Calculated properties

| compound | symmetry | system | theory | remark | cell volume per atom [Å³ per atom] | measured |
|---|---|---|---|---|---|---|
| UTl2KSe4 | P2/m | - | r2SCAN+rVV10 | - | 30.6 | - |
| YGaGe2 | P4/mmm | - | DFT (r2SCAN) | - | 19.6 | - |
| C9H10N2S | P-1 | - | r2SCAN+rVV10 | - | 9.1 | volume = 9.84 Å³/atom (293 K, diffraction) |
| LaZrNi2 | Amm2 | - | DFT (r2SCAN) | - | 19.3 | - |
| AgCoBa2C | P4/mmm | P = 3 GPa | MACE-MPA-0 (machine-learned potential) | - | 24.0 | - |
| V7S12 | C2/m | - | r2SCAN+rVV10 | - | 16.7 | - |
| Y5Ge3 | I4/mcm | - | DFT (r2SCAN) | - | 25.2 | - |
| B8 aluminum arsenide | - | (0001) biaxial strain, ε = -1% | DFT (r2SCAN) | - | 17.9 | unstrained AlAs (F-43m): volume = 22.67 Å³/atom (diffraction) |
| AlNiCu4 | P4/mmm | - | DFT (LDA) | doubtful: it relaxed to a cell whose proportions differ from the given one's by over 8% | 11.3 | - |
| CaCuC2O6 | P-1 | - | DFT (r2SCAN) | - | 10.8 | - |
| Pa2La2Se7 | Imm2 | - | r2SCAN+rVV10 | - | 25.9 | - |
| Hg2SSe | P-4m2 | - | PET-MAD-S 1.6 (machine-learned potential) | - | 27.9 | - |
| MoWS3Se | P3m1 | P = 4 GPa | DFT (LDA) | - | 16.5 | - |
| Cd2HgSeTe2 | Imm2 | - | DFT (r2SCAN) | - | 33.2 | - |
| ReBaN3 | Cmcm | - | r2SCAN+rVV10 | - | 16.0 | - |
| Li2HgGeF8 | C2/m | - | DFT (r2SCAN) | - | 11.9 | - |
| Cu2Ca2SbAs | Imma | - | hybrid DFT (HSE06) | - | 21.5 | - |
| Mo2UO8 | Pban | - | DFT (r2SCAN) | - | 13.9 | Mo2UO8 (Pbca): volume = 15.85 Å³/atom (diffraction) |
| HfIn2MgO6 | R-3 | under uniaxial strain of -0.5% in the [1-100] direction | hybrid DFT (HSE06) | - | 12.3 | - |
| Be4Si2BPN8 | P1 | - | DFT (r2SCAN) | - | 7.8 | - |
| Ag14Pt8F | P2/m | - | DFT (r2SCAN) | - | 16.3 | - |
| Ni3PS | P2_1/m | - | DFT (r2SCAN) | - | 13.7 | - |
| AuNb2 | P-1 | - | DFT-PBEsol | - | 17.4 | - |
| Pt2SrSi2 | P4/nmm | - | DFT (r2SCAN) | - | 18.3 | - |